When Si4BiAsH4 (R3m) is calculated with HSE06+D3, the calculated band gap is 1.68 eV.
When RbCaGaF6 (Imma, no. 74) is calculated with HSE, the calculated band gap is 8.28 eV.
We ran LDA on ScPd5As (P4/mmm, no. 123) and found that its calculated band gap is 0.00 eV.
We ran r²SCAN on Co2P2SeS (P21) and found that its calculated band gap is 1.22 eV.
We ran HSE06+D3 on C7H3ClN2O2 (P-1, no. 2) (+1.6% strain along [010], no Poisson relaxation) and found that its calculated band gap is 3.90 eV.
When CaHfPt2As2 (P63/mmc, no. 194) is calculated with HSE, the calculated band gap is 0.00 eV.
We ran r²SCAN on Ca2SiSe4 (P21/m, no. 11) and found that its calculated band gap is 2.37 eV.
We ran evGW0@r2SCAN on CrVO4-type GaPO4 and found that its calculated band gap is 6.53 eV. Experimentally, GaPO4 (P3121) has a band gap of 7.1 eV.